Simulation summary

[DFT-PBEsol] rhombohedral Ca2N in No. 166: density of states within about 0.2 eV of the Fermi level = 0.296 states/eV per atom, mean Fermi velocity = 4.640 10⁵ m/s, Drude plasma energy (mean over directions) = 2.689 eV, Drude plasma energy (in the basal plane) = 3.224 eV, Drude plasma energy (along c) = 0.952 eV, resistivity times mean free path, ρλ (mean over directions) = 31.54 10⁻¹⁶ Ω m² [measured: plasma energy 2.78 eV (Drude-Lorentz fit to reflectivity)]
[PBE force theorem] orthorhombic CsVCl2F in No. 63, transition: Néel: Curie-Weiss temperature by the force theorem = -462 K, magnon bandwidth by the force theorem = 117 meV, magnon speed by the force theorem = 52.0 km/s
[r2SCAN+U] tetragonal RbCrF3 perovskite: density = 4.21 g/cm³
[PET-MAD-S 1.6 (machine-learned potential)] hexagonal AgPbSi in No. 194: lowest optical phonon at the zone centre (negative if imaginary) = -30.19 cm⁻¹
[PET-OMat-S+D3(BJ) (machine-learned potential)] rhombohedral Na2SbNO6 in No. 155: lowest optical phonon at the zone centre (negative if imaginary) = 80.12 cm⁻¹
[DFT-r2SCAN] MnTe in F-43m: density = 4.82 g/cm³, cohesive energy = 3.34 eV/atom [measured: MnTe (P63/mmc): cohesive energy 585 kJ/mol (heats of formation); MnTe (hexagonal, P63/mmc): density 6 g/cm³ (298 K)]
[DD-r2SCANH with spin-orbit coupling] rhombohedral AgMgF3 in No. 148: excess of the least direct gap over the band gap by DD-r2SCANH = 0.00 eV
[r2SCAN+rVV10] orthorhombic Sn4OSe3 in No. 31: density-of-states mass of the electrons = 0.80 mₑ, electron mass in the lightest direction = 0.56 mₑ, electron mass in the heaviest direction = 2.85 mₑ, electrons' distance to the next band at their edge = 0.85 eV, density-of-states mass of the holes = 0.50 mₑ, hole mass in the lightest direction = 0.09 mₑ